First-principles data

[r2SCANh] orthorhombic BeLi2Si2Te2Se4 (space group No. 43): theoretical smallest direct band-gap energy Eg,dir = 2.99 eV, theoretical electronic band gap Eg with SOC included = 2.72 eV, theoretical density = 4.03 g cm⁻³, signed distance to the hull of all other phases (positive above) = 30 meV atom⁻¹
[HSE06] orthorhombic Bi2TeS2 (space group No. 62): theoretical smallest direct band-gap energy Eg,dir = 1.80 eV
[rev-vdW-DF2] InSiSe3 (space group R-3): theoretical smallest direct band-gap energy Eg,dir = 1.05 eV
[HSE06] monoclinic PdFe2TlCl8 (space group No. 12): theoretical smallest direct band-gap energy Eg,dir = 1.58 eV
[HSE06] 2H-copper scandium oxide (space group No. 194): theoretical smallest direct band-gap energy Eg,dir = 3.75 eV [expt.: CuScO2 (3-layer polytype, R-3m): optical gap = 3.88 eV (powder, UV-vis absorption spectra)]
[HSE06] monoclinic ordered Ge0.75Si0.25O2 (space group No. 12): theoretical smallest direct band-gap energy Eg,dir = 4.44 eV, theoretical electronic band gap Eg with SOC included = 4.44 eV
[HSE06] SrMgSF2 (space group P4mm): theoretical smallest direct band-gap energy Eg,dir = 4.56 eV, theoretical electronic band gap Eg with SOC included = 4.52 eV
[HSE06] monoclinic PrRbSe4 (space group No. 5) (remark: 4f levels left out): theoretical smallest direct band-gap energy Eg,dir = 1.72 eV
[HSE06] triclinic FrRhS2O8 (space group No. 2): theoretical smallest direct band-gap energy Eg,dir = 3.80 eV, theoretical electronic band gap Eg with SOC included = 3.61 eV, theoretical direct band gap with SOC = 3.80 eV
[r2SCAN+rVV10] trigonal PmAgCs2I6 (space group No. 164) (remark: 4f levels left out): theoretical smallest direct band-gap energy Eg,dir = 2.75 eV, theoretical electronic band gap Eg with SOC included = 2.56 eV, theoretical direct band gap with SOC = 2.61 eV
[HSE06] tetragonal gadolinium titanium oxysulfide (Gd2Ti2O5S2) (space group No. 139): theoretical smallest direct band-gap energy Eg,dir = 1.97 eV [expt.: band gap = 1.88 eV (powder, diffuse reflectance edge)]
[HSE06] orthorhombic AuSrBaN (space group No. 63): theoretical smallest direct band-gap energy Eg,dir = 0.08 eV, theoretical electronic band gap Eg with SOC included = 0.15 eV, theoretical direct band gap with SOC = 0.17 eV
[HSE06] C6H8N2OS (space group P21/c): theoretical smallest direct band-gap energy Eg,dir = 4.41 eV, theoretical electronic band gap Eg with SOC included = 4.41 eV
[HSE06] trigonal ordered Cs0.75Rb0.25Au (space group No. 164): theoretical smallest direct band-gap energy Eg,dir = 2.59 eV, theoretical electronic band gap Eg with SOC included = 2.41 eV
[HSE06] orthorhombic VMg2BiO6 (space group No. 63): theoretical smallest direct band-gap energy Eg,dir = 4.69 eV
[r2SCAN+rVV10] orthorhombic La2SrSe4 (space group No. 63): theoretical smallest direct band-gap energy Eg,dir = 1.77 eV
[HSE06] AlGe2P (space group R3m): theoretical smallest direct band-gap energy Eg,dir = 1.53 eV
[HSE06] CsRbUCl6 (space group P-31c): theoretical smallest direct band-gap energy Eg,dir = 3.32 eV
[HSE06] rhombohedral MnPaH6 (space group No. 166): theoretical smallest direct band-gap energy Eg,dir = 1.80 eV, theoretical electronic band gap Eg with SOC included = 1.28 eV, theoretical direct band gap with SOC = 1.60 eV
[r2SCAN+U] monoclinic V9O22 (space group No. 4): theoretical smallest direct band-gap energy Eg,dir = 0.77 eV
[HSE06] Li2In2SiS6 (space group Cc): theoretical smallest direct band-gap energy Eg,dir = 3.26 eV, theoretical electronic band gap Eg with SOC included = 3.26 eV [expt.: band gap = 3.61 eV]
[r2SCAN] CuInAl4Se8 (space group C2): theoretical smallest direct band-gap energy Eg,dir = 0.96 eV
[r2SCAN+rVV10] monoclinic CdCaRbCl5 (space group No. 15): theoretical smallest direct band-gap energy Eg,dir = 4.66 eV
[HSE06] triclinic ZnBiO3 (space group No. 2): theoretical smallest direct band-gap energy Eg,dir = 2.31 eV, theoretical electronic band gap Eg with SOC included = 2.16 eV, theoretical direct band gap with SOC = 2.30 eV
[HSE06] monoclinic C3H6Cl4CuN2O (space group No. 14): theoretical smallest direct band-gap energy Eg,dir = 3.12 eV
[HSE06] rhombohedral CaK4Cl6 (space group No. 167): theoretical smallest direct band-gap energy Eg,dir = 6.62 eV, theoretical electronic band gap Eg with SOC included = 6.58 eV
[HSE06] cubic boron phosphide: theoretical smallest direct band-gap energy Eg,dir = 4.35 eV, theoretical density = 3.00 g cm⁻³, signed distance to the hull of all other phases (positive above) = -303 meV atom⁻¹ [expt.: density = 2.9 g/cm³ (sphalerite, low-temperature form); BP (F-43m): smallest direct gap = 4.25 eV (film, photo- and electroreflectance)]
[HSE06] NaLi2CrCl6 (space group C2/c): theoretical smallest direct band-gap energy Eg,dir = 3.85 eV
[r2SCAN+U] triclinic manganese(III) fluoride (MnF3) (space group No. 2): theoretical smallest direct band-gap energy Eg,dir = 0.61 eV
[HSE06] NaMnI3 (space group P21/m): theoretical smallest direct band-gap energy Eg,dir = 3.67 eV, theoretical electronic band gap Eg with SOC included = 3.42 eV
[HSE06] orthorhombic scandium(III) selenide (Sc2Se3) (space group No. 70): theoretical smallest direct band-gap energy Eg,dir = 1.48 eV, theoretical electronic band gap Eg with SOC included = 1.30 eV, theoretical density = 4.48 g cm⁻³, signed distance to the hull of all other phases (positive above) = -120 meV atom⁻¹ [expt.: band gap = 2.13 eV, density = 4.55 g/cm³ (Sc2S3 type, orthorhombic, 298 K)]
[HSE06] orthorhombic LuCeLaPN5 (space group No. 69): theoretical smallest direct band-gap energy Eg,dir = 1.99 eV, theoretical electronic band gap Eg with SOC included = 1.79 eV